| compound | space group | experiment | functional | result |
|---|---|---|---|---|
| C9H16O | P31 | - | r²SCAN+rVV10 | elastic constant (C11) 19.3 GPa; elastic constant (C12) 8.4 GPa; elastic constant (C13) 6.0 GPa; elastic constant (C33) 21.3 GPa; elastic constant (C44) 4.5 GPa; elastic constant (C14) 1.1 GPa |
| monoclinic Mn$_{2}$Ga$_{2}$Sn intermetallic | No. 12 | - | DFT-r2SCAN | elastic constant (C44) 33.1 GPa; elastic constant (C55) 11.1 GPa; elastic constant (C66) 40.0 GPa; elastic constant (C15) 4.5 GPa; elastic constant (C25) -12.4 GPa; elastic constant (C35) 0.0 GPa |
| monoclinic Y$_{4}$IrTe$_{2}$S | No. 10 | - | r²SCAN+rVV10 | elastic constant (C46) 15.8 GPa |
| tetragonal zirconium palladium phosphide ZrPd$_{5}$P | No. 123 | - | DFT-r2SCAN | elastic constant (C11) 233 GPa; elastic constant (C12) 172 GPa; elastic constant (C13) 137 GPa; elastic constant (C33) 265 GPa; elastic constant (C44) 54.1 GPa; elastic constant (C66) 88.8 GPa |
| cubic titanium manganese ruthenium antimonide TiMnRuSb | No. 216 | - | DFT-r2SCAN | elastic constant (C11) 381 GPa; elastic constant (C12) 136 GPa; elastic constant (C44) 116 GPa |
| orthorhombic zirconium telluride Zr$_{2}$Te | No. 62 | - | DFT-r2SCAN | elastic constant (C11) 174 GPa; elastic constant (C12) 84.8 GPa; elastic constant (C13) 73.6 GPa; elastic constant (C22) 151 GPa; elastic constant (C23) 88.6 GPa; elastic constant (C33) 178 GPa |
| HfTi2NiPd3As4 | Pm | - | DFT-r2SCAN | elastic constant (C46) 1.0 GPa |
| orthorhombic manganese cobalt germanide Mn$_{5}$Co$_{6}$Ge | No. 71 | - | DFT-r2SCAN | elastic constant (C44) 158 GPa; elastic constant (C55) 81.3 GPa; elastic constant (C66) 158 GPa |
| MgRh4Zn2In | P4/mmm | - | DFT-r2SCAN | elastic constant (C11) 285 GPa; elastic constant (C12) 89.9 GPa; elastic constant (C13) 133 GPa; elastic constant (C33) 246 GPa; elastic constant (C44) 96.1 GPa; elastic constant (C66) 54.6 GPa |
| triclinic silver zinc gallium sulfide AgZn$_{3}$GaS$_{5}$ | No. 1 | - | DFT-r2SCAN | elastic constant (C24) 0.2 GPa; elastic constant (C25) 0.0 GPa; elastic constant (C26) -0.5 GPa; elastic constant (C34) 0.0 GPa; elastic constant (C35) -0.1 GPa; elastic constant (C36) 0.0 GPa |
| cubic magnesium silicide Mg$_{2}$Si | No. 225 | C11 121 GPa, C12 22 GPa (single crystal, 298 K, adiabatic), C44 46.4 GPa (300 K) | DFT-r2SCAN | elastic constant (C11) 128 GPa; elastic constant (C12) 23.3 GPa; elastic constant (C44) 50.3 GPa |
| monoclinic AgGaO(SO$_{4}$) | No. 15 | - | DFT-r2SCAN | elastic constant (C46) 1.6 GPa |